Calculated properties

Calculations on a self-trapped electron in BaAg2MgV2O8 in P-3 with r²SCAN yield an E_trap of 0.70 eV, an energy level below the conduction band minimum of 1.50 eV, a strain energy of the distorted lattice of 0.80 eV and an activation energy for hopping of 0.25 eV.

Calculations on CuNi₂Sr₂ in P-3m1 with r²SCAN yield a G of 16 GPa and a Young's modulus E of 42 GPa.

With r²SCAN, we obtain for Pd8InGe2 in C2/m a bare plasma frequency ω_pl of 4.46 eV, a √⟨v_F²⟩ of 5.81 ×10⁵ m/s, a λ × ρ_0 of 15.4 ×10⁻¹⁶ Ω m², an ω_p,min of 4.10 eV, a maximum Drude plasma frequency of 4.82 eV and a resistivity–mean free path product along the best axis of 13.1 ×10⁻¹⁶ Ω m².

With r2SCAN+U, we obtain for CaLa₂MoO₆ in P2₁/c a B/G ratio of 2.45, a longitudinal sound velocity of 6.13 km/s, a v_t of 3.15 km/s, a Debye sound velocity v_D of 3.53 km/s, a θ_D of 435 K and a minimum lattice thermal conductivity of 1.2 W/m·K.

With r2SCAN + spin-orbit coupling, we obtain for MnRu₂Sn in P4/mmm a Ru orbital magnetic moment (spin quantization axis along c) of 0.031 μB.

With r2SCAN+rVV10, we obtain for AlSb₄Sr₄ in P4₂/nmc an Al–Sb nearest-neighbor distance of 2.68 Å and a Sr–Al nearest-neighbor distance of 3.28 Å.

With HSE06, we obtain for Bi₂S₄Sr in Pnma a calculated smallest direct band-gap energy E_g,dir of 2.18 eV, a calculated band-gap energy (incl. SOC) of 1.35 eV and a calculated E_g^dir (with SOC) of 1.35 eV.

With r2SCAN+rVV10, we obtain for P₂Sr₄Te in Fd-3m a max. phonon frequency of 280 cm-1, a ⟨ω_ph⟩ of 134 cm-1, a Θ_D from the first moment of the phonon DOS of 258 K, a widest phononic band gap of 14 cm-1, a vibrational energy at 0 K of 25.0 meV/atom and a constant-volume specific heat capacity at 298 K of 0.310 J/g·K.

With r2SCAN+U and HSE06, we obtain for Co4B6O13 in I-43m (remark: signs depend on the cell's orientation) a piezoelectric charge constant (d14) of -1.2 pC/N.

With r²SCAN, we obtain for RhScSi in Pnma an imaginary part of the dielectric constant due to interband transitions at 3 eV of 14 and an imaginary part of the dielectric constant due to interband transitions at 5 eV of 8.7.

Calculations on CuIn₂S₄ in I-4 with r²SCAN yield a max. phonon frequency of 318 cm-1, a ⟨ω_ph⟩ of 186 cm-1, a Θ_D from the first moment of the phonon DOS of 357 K, a widest phononic band gap of 87 cm-1, a vibrational energy at 0 K of 34.6 meV/atom and a constant-volume specific heat capacity at 298 K of 0.381 J/g·K.

Calculations on InGaS2 in I4/mcm with r²SCAN yield a reflectance at 450 nm of 28 %, a reflectance at 550 nm of 26 %, a reflectance at 633 nm of 27 % and a reflectance at 650 nm of 28 %.

Calculations on Hf₄S₈Sr in R-3m with HSE06 yield a calculated band gap E_g of 0.00 eV.

Calculations on AgBa₂Ge₄Pd₃ in P-4m2 with r²SCAN yield a bare plasma frequency ω_pl of 4.23 eV, a √⟨v_F²⟩ of 5.36 ×10⁵ m/s, a λ × ρ_0 of 15.7 ×10⁻¹⁶ Ω m², an ω_p,min of 2.79 eV, a maximum Drude plasma frequency of 4.78 eV and a resistivity–mean free path product along the best axis of 12.1 ×10⁻¹⁶ Ω m².

With r2SCAN+rVV10, we obtain for AcCl₆MgRb in P-31c a main component V_zz of the EFG tensor at Rb of -0.079 ×10²¹ V/m², an asymmetry parameter of the electric field gradient at Rb of 0.00, a magnitude of C_Q(Rb) of 0.254 MHz, a max. NQR freq. (Rb) of 0.127 MHz, a main component V_zz of the EFG tensor at Mg of -0.122 ×10²¹ V/m² and an asymmetry parameter of the electric field gradient at Mg of 0.00.

Calculations on SSeSnZn in P6₃mc with r2SCAN+rVV10 yield a density of 4.687 g/cm^3, an avg. NN distance r_NN of 2.488 Å, a lattice constant a of 3.926 Å and an average nearest-neighbor distance at the 3-coordinate Zn site of 2.360 Å.

With r2SCAN + spin-orbit coupling, we obtain for hole-type charge carriers in MgP₄Si₂Zn in I-4 a maximum power factor divided by relaxation time at 300 K of 21 ×10¹⁰ W/(m K² s), a maximum power factor divided by relaxation time at 600 K of 58 ×10¹⁰ W/(m K² s) and a maximum power factor divided by relaxation time at 900 K of 81 ×10¹⁰ W/(m K² s).

Calculations on CaMnO3 in Pm-3m with HSE12s (remark: not the ground state) yield a calculated band gap E_g of 0.98 eV. In the lab, CaMnO3 (Pnma) shows an optical gap of 1.55 eV (at room temperature, from the onset of optical conductivity).

With r²SCAN, we obtain for TiCoNiGa in F-43m a net magnetization of 0.50 μB/atom.

Calculations on Nb₂S₉ in P-1 with r2SCAN+rVV10 yield a F_vib(50 K) of 48 meV/atom, a F_vib(100 K) of 45 meV/atom, a F_vib(200 K) of 31 meV/atom, a F_vib(298 K) of 9 meV/atom, a F_vib(600 K) of -100 meV/atom and a F_vib(1000 K) of -302 meV/atom.

Calculations on Ca₂In₉La in I4/mmm (I4/mmm configuration, 56% heteroatomic pairs) with r2SCAN+SOC (remark: doubtful: it includes the strain energy of another functional's geometry) yield an E_form of -0.46 eV/atom.

With r²SCAN, we obtain for La₂NNiSn in P2₁/m an unscreened free-carrier plasma energy ħω_p of 2.02 eV, a lowest principal unscreened plasma frequency of 0.88 eV, an energy of the lowest plasmon mode of 12.64 eV, a solar absorptance at zero transmittance of 56 %, a T_lum (film thickness 10 nm) of 39 % and a hyperbolic spectral bandwidth Δ(ħω) of 0.00 eV.

With r2SCAN+rVV10, we obtain for YSi(010) grown on LiO(10-10) (remark: this method failed a lab check: work of separation) an interface separation energy of 4.16 J/m^2.

With HSE06, we obtain for a CaF₆SrV(10-10) slab in P-31c (terminated by VF₂ (out of CaVF₂) over 2 F, Ca (out of CaVF₂) and 2 F, from the bulk band edges) an E_vac − E_CBM of 0.56 eV.